Computed values

Experimentally, InP (F-43m) has a volume of 25.41 Å³/atom (diffraction). We ran AM05 on cubic InP in F-43m, #216 and found that its cell volume per atom is 25.5 A^3/atom. We ran r2SCAN meta-GGA on WOs5Al7 in I4mm, #107 and found that its rigidity modulus is 146 GPa and its E-modulus is 362 GPa. When HfNi7As2 in I4/mmm is calculated with DFT (PBEsol), the calculated VBM–CBM gap is 0.00 eV. We ran DFT (PBEsol) on Nb3Ni2Si in Fd-3m, #227 and found that its mean formation energy of a set of vacancies is 2.34 eV. When SrMg3In2 in C2/m, #12 is calculated with r2SCAN meta-GGA, the plasma frequency ω_p is 3.82 eV, the √⟨v_F²⟩ is 6.37 ×10⁵ m/s, the ρλ is 22.9 ×10⁻¹⁶ Ω m², the minimum unscreened plasma frequency is 2.80 eV, the largest principal value of ω_p is 4.48 eV and the electrical resistivity times electron mean free path (ρ·λ) for transport along the best axis is 16.7 ×10⁻¹⁶ Ω m². When a random mixed crystal of Ba0.125Sr0.875Cu2O2 in I41/amd, #141 is calculated with r2SCAN meta-GGA, the E_f is -1.52 eV per atom. When 3R-ZrCl2 in R3m is calculated with r2SCAN+rVV10, the closest Zr–Cl contact distance is 2.60 angstrom. We ran r2SCAN meta-GGA on the Tl2Se5 (110) surface in C2/m, #12 and found that its surface formation energy is 0.14 J/m2. We ran r2SCAN meta-GGA on LaRhGa2 in Cmcm, #63 and found that its reflectance at a wavelength of 450 nm is 51 %, its reflectance at a wavelength of 550 nm is 53 %, its reflectance at a wavelength of 633 nm is 55 % and its reflectance at a wavelength of 650 nm is 55 %. When Ca2Rh2Zn3Ga in Cm is calculated with r2SCAN meta-GGA, the imaginary part of the interband dielectric function at 3 eV is 8.4 and the imaginary part of the interband dielectric function at 5 eV is 4.0. When PtNiSi2 in Pm, #6 is calculated with r2SCAN meta-GGA, the average DOS within approximately ±0.4 eV of the Fermi level is 0.273 states/eV per atom. When Ba3RuO6 in C2/m is calculated with HSE06 hybrid DFT, the magnetization M is 0.20 μB per atom. Experimentally, ZnIn2S4 (R3m) has a refractive index of 2.5 (single crystal, at 480 nm, interference fringes at 10 micrometre wavelength). Experimentally, ZnIn2S4 (layered) has an electronic permittivity of 6 (in the basal plane, 300 K, infrared). We ran r2SCAN and r2SCAN+rVV10 on hexagonal ZnIn2S4 in P63mc, #186 and found that its high-frequency dielectric constant is 6.80, its lattice contribution to the permittivity ε_latt is 5.06, its refractive index is 2.61, its birefringence Δn is 0.102, its below-bandgap Fresnel reflectance is 0.199 and its electronic polarizability α_e is 25.0 Å³ per formula unit. We ran r2SCAN + spin-orbit coupling on alpha-YSF in P4/nmm and found that its relaxation-time-normalized electrical conductivity of the undoped crystal at 900 K is 0.00016 ×10¹⁸ per Ω m s. We ran HSE06 hybrid DFT on IrPtAg in P4/nmm, #129 and found that its calculated VBM–CBM gap is 0.00 eV. When SrTiSiO5 in C2/c is calculated with HSE06 hybrid DFT, the high-frequency dielectric constant is 3.83, the refractive index is 1.96, the birefringence Δn is 0.199, the below-bandgap Fresnel reflectance is 0.105 and the electronic polarizability α_e is 11.3 Å³ per formula unit. When MnRuRhGe in F-43m, #216 is calculated with HSE06 hybrid DFT, the calculated VBM–CBM gap is 0.00 eV. When the copper–sodium anti-site defect pair in NaCuTe in P4/nmm, #129 (charge: 0) is calculated with r2SCAN meta-GGA (remark: ends as another defect, in which an exchanged atom lies far from the site that it was given), the energy required to interchange two atoms on nearby lattice sites is 1.08 eV. We ran HSE06 hybrid DFT on Y6SnSe2S3 in C2/m, #12 and found that its calculated electronic band gap E_g with SOC included is 0.00 eV. When Ho5Tc2O12 in C2/m, #12 is calculated with r2SCAN meta-GGA (remark: 4f levels left out), the energy above the convex hull is 0.0 meV per atom, the ρ is 8.27 g/cc and the M_tot (excl. 4f) is 0.00 μB per formula unit. We ran G0W0 with spin-orbit coupling on Li2CdTe2 in P3m1, #156 and found that its calculated VBM–CBM gap is 2.18 eV. Experimentally, EuS (Fm-3m) has a C44 of 27 GPa (ultrasonic velocity). When rock-salt EuS in Fm-3m, #225 is calculated with vdW-DF3-opt2, the elastic modulus C33 is 159 GPa, the elastic modulus C44 is 28.8 GPa and the elastic modulus C66 is 28.8 GPa. When Hf2Be2PbTe2 in Cmmm, #65 is calculated with r2SCAN+rVV10, the rigidity modulus is 43 GPa and the E-modulus is 107 GPa. When CaLa2VO6 in P21/c, #14 is calculated with r2SCAN+U, the electron effective mass m_e* along the b direction is 1.9 m_0, the electron effective mass at 4° from the a axis is 2.4 m_0 and the conduction-band effective mass at 4° from the normal to the (001) plane is 7.3 m_0.